First-principles data

rhombohedral zinc germanium nitride (R-3m, rhombohedral)
functional: PET-OMAD-S (machine-learned potential)
volume: 13 Å³ per atom
lab value: ZnGeN2 (Pna21): volume 11.40 Å³/atom (diffraction)

rhombohedral Sc2InS (R-3m, rhombohedral)
functional: r2SCAN
resistivity times mean free path along worst axis: 23.5 ×10⁻¹⁶ Ω m²

trigonal Pt2ZnIn2 (P-3m1, trigonal), (0001) surface plane
functional: RPBE
adsorption energy of H by RPBE: -0.14 eV
adsorption energy of CO by RPBE: -0.541 eV
adsorption energy of H less that of CO by RPBE: 0.40 eV

cubic CaNiPd6 (Fm-3m, cubic), double counting: fixed, bands: pbesol, kelvin: 600
functional: PBEsol+DMFT at 600 K with a fixed double counting
magnetic ions' share of the states at the poorer edge of the gap by DMFT, taken as 0 if there is no gap or a wide band sets it: 0.00 %

orthorhombic Sc4FeCu3 (Pmmm, orthorhombic)
functional: r2SCAN
density of states within about 0.2 eV of the Fermi level: 0.603 states/eV per atom

monoclinic Ba2RuO2Se2 (C2/m, monoclinic)
functional: r2SCAN
hole mass (along b): 0.73 m_e
hole mass (at 11° from c): 7.3 m_e
hole mass (at 11° from the normal to the bc plane): 19 m_e

CaBiCoO5 (P21/c)
functional: r2SCAN+U and HSE06
static dielectric constant: 12

monoclinic Li2VOF4 (Cc, monoclinic)
functional: r2SCAN+U
calculated band gap: 1.9 eV

rhombohedral PbMg(CO3)2 (R-3, rhombohedral)
functional: r2SCAN
calculated least direct gap with spin-orbit coupling: 4.34 eV

Ti4SnO10 (P-1)
functional: r2SCANh
volume: 11 Å³ per atom

orthorhombic CaGa2S2Se2 (Cccm, orthorhombic), using the SrGa2S2Se2 cell parameters
functional: PBEsol
remark: without LO-TO splitting
highest zone-center phonon: 359 cm⁻¹

AlAs0.0625P0.9375/AlAs interface, pseudomorphic on GaAs(001)
functional: HSE06 + SOC
electron barrier from the first layer into the second: 0.417 eV
hole barrier from the first layer into the second: -0.316 eV
calculated first layer's gap: 1.871 eV
calculated second layer's gap: 1.971 eV